Formula, Space group, System, lab value, Theory, Remark, Result
monoclinic Sn2NiCuAg4, "Pm, monoclinic", -, -, r²SCAN, -, shortest Cu nearest-neighbour distance 2.658 angstrom; largest Cu–ligand distance in the first coordination shell 3.244 angstrom
Ir2YP2, -, "thin film exposing the (100) face, ca. 8 Å thick, in the ordered crystal's own setting, outermost Ir sites occupied by Co", -, HSE06, -, theoretical E_gap 0.00 eV
triclinic BaCuO4, "P-1, triclinic", -, -, r²SCAN, -, average volume per atom 14.9 A^3/atom
Sc2HfRu3, P4/mmm, -, -, r²SCAN, -, CIELAB lightness L* 73; CIELAB a* -3; yellowness (b*) 4; chroma C* 6
triclinic NbBaF6, "P-1, triclinic", -, -, r²SCAN, -, bulk modulus B_0 41 GPa
Y3MgCu8, R3m, -, -, r²SCAN, -, shortest Cu–Cu bond length 2.52 angstrom; nearest-neighbour bond length d(Y–Cu) 2.91 angstrom; nearest-neighbour bond length d(Mg–Cu) 2.92 angstrom
monoclinic Bi3Sn2Ba3, "C2/m, monoclinic", -, -, r2SCAN+rVV10, -, mean Bader effective charge Q_B of Ba 1.24 e; mean Bader effective charge Q_B of Sn -0.49 e; mean Bader effective charge Q_B of Bi -0.92 e
tetragonal GaMgBaLiSiN4, "I-4, tetragonal", -, -, r2SCAN+rVV10, -, formation energy -0.96 eV/atom
orthorhombic TaAsSe, "Pbcm, orthorhombic", -, -, SevenNet-0 (machine-learned potential), -, bulk modulus B_0 106 GPa
orthorhombic Cs2S3(010)/monoclinic ScNbO4(110) junction, -, -, -, r2SCAN+rVV10 with HSE06 band edges, -, valence band lineup (film measured from the substrate) 3.22 eV; conduction band lineup (film measured from the substrate) 0.50 eV
orthorhombic BiRb4H, "Cmcm, orthorhombic", -, -, r2SCAN+rVV10, -, magnitude of C_Q(H) 0.0062 MHz; H NQR frequency ν_NQR (highest line) 0.0052 MHz
CoTiF6, R-3, -, -, r2SCAN+U shifted to the HSE06 gap, -, direct-transition absorption onset at α = 1 × 10⁴ cm⁻¹ 3.96 eV; theoretical absorption edge offset above E_g 0.02 eV; direct-transition absorption onset at α = 10 × 10⁴ cm⁻¹ 4.02 eV; absorption coefficient at 589 nm from direct transitions 0.00 per μm; η_max of an ideal 0.5 μm thick solar cell (direct transitions only) 0.0 %
rhombohedral TiZrHfS6, "R3, rhombohedral", -, -, optB88-vdW, -, theoretical E_gap 0.46 eV
monoclinic YI3O9, "P21/c, monoclinic", -, -, r²SCAN, -, theoretical derivative of the smallest direct gap with respect to ln V 4.08 eV; bulk modulus 25.8 GPa
monoclinic ZnK2Br3Cl, "P21/m, monoclinic", -, -, "a hybrid's calculation of manganese's light (HSE06 ΔSCF on r2SCAN+U's structure, scaled to measurement)", -, luminescence energy of divalent manganese 2.219 eV
InRhTiO5, P-1, -, -, r²SCAN, -, formation energy -2.08 eV/atom
MgNiCu2, P4/mmm, -, -, r²SCAN, -, "plasma energy 5.62 eV; v_F,rms 8.11 ×10⁵ m/s; ρλ 13.1 ×10⁻¹⁶ Ω m²; plasma frequency along the direction where it is lowest 4.34 eV; max. plasma freq. 6.16 eV; resistivity scaling figure of merit ρλ for the best axis 11.0 ×10⁻¹⁶ Ω m²"
InF3, R-3c, -, cohesive energy = 4.31 eV per atom (heats of formation), diffusion Monte Carlo on cohesion (with LDA's fixed nodes), -, DMC atomization energy per atom 4.17 eV/atom
tetragonal ordered CuTe0.5S0.5, "P-4m2, tetragonal", -, -, r²SCAN, -, average volume per atom 20.6 A^3/atom
rhombohedral ordered Cd0.8Zn0.2S, "R3m, rhombohedral", H_i, -, r2SCAN with HSE06 band edges, -, trap level E_t − E_v (1+/1−) 1.79 eV; trap depth E_c − E_t (1+/1−) 0.40 eV
orthorhombic CdHgMg2Te4, "Pmn21, orthorhombic", -, -, HSE06, -, theoretical E_g^dir 1.93 eV
monoclinic Ti3Si4Ge2, "C2, monoclinic", -, -, r²SCAN, -, avg. NN distance at the Ti site (10 neighbors) 2.703 angstrom
cubic RhSrBa2O6, "Fm-3m, cubic", -, -, r2SCAN and HSE06, has imaginary modes, optical permittivity ε_opt 5.38; refraction index 2.32; birefringence 0.000; R (below E_g) 0.158; electronic polarisability 22.1 Å³ per formula unit; largest ω_LO among the polar modes 723 1/cm
tetragonal tritin tetraoxide, "P42/mbc, tetragonal", -, -, r2SCAN shifted to the HSE06 gap, -, refractive index n (λ → ∞) 2.23; optical permittivity ε_opt 4.96; 589 nm refractive index 2.40; long-wavelength Δn 0.048; optical birefringence at 589 nm 0.034; direct-transition absorption onset at α = 1 × 10⁴ cm⁻¹ 2.46 eV
triclinic Os2KO6, "P-1, triclinic", -, -, r²SCAN, -, magnetization M 0.00 μB per atom
PtGeF6, C2/m, -, -, r2SCAN and r2SCAN+rVV10, -, static relative permittivity 5.0
tetragonal Ag4Ba2Sb3As, "P-4m2, tetragonal", -, -, r2SCAN+rVV10, -, "plasma energy 3.93 eV; v_F,rms 6.39 ×10⁵ m/s; ρλ 22.4 ×10⁻¹⁶ Ω m²; plasma frequency along the direction where it is lowest 1.93 eV; max. plasma freq. 4.61 eV; resistivity scaling figure of merit ρλ for the best axis 16.5 ×10⁻¹⁶ Ω m²"
LaAgTeSe, P21/c, -, -, r2SCAN+rVV10 and r2SCAN, -, dimensionless Fröhlich coupling strength for electrons 0.863; polaron binding energy for electrons 16 meV; electron polaron effective mass 0.40 mₑ; dimensionless Fröhlich hole–phonon coupling constant 0.875; E_b (hole polaron) 17 meV; polaron mass for holes 0.40 mₑ
tetragonal SmB2C2, "P4/mbm, tetragonal", -, -, r²SCAN, -, "plasma energy 5.23 eV; v_F,rms 7.79 ×10⁵ m/s; ρλ 15.1 ×10⁻¹⁶ Ω m²; plasma frequency along the direction where it is lowest 5.15 eV; max. plasma freq. 5.27 eV; resistivity scaling figure of merit ρλ for the best axis 14.6 ×10⁻¹⁶ Ω m²"
rhombohedral Hg2NaKBr6, "R-3, rhombohedral", -, -, r2SCAN+rVV10, -, convex hull distance ΔE_hull 64 meV per atom; cohesive energy 2.27 eV/atom; ρ_calc 4.66 g cm⁻³; ΔH_f (incl. SOC) -1.025 eV/atom
tetragonal Pd3S, "I-4, tetragonal", -, -, r²SCAN, -, width of the hyperbolic region 0.00 eV; average interband contribution to Im(ε) in the 800–2500 nm range 47
MgMnPt2, I4/mmm, -, -, r²SCAN, -, magnitude of C_Q(Mn) 16.6 MHz; Mn NQR frequency ν_NQR (highest line) 4.97 MHz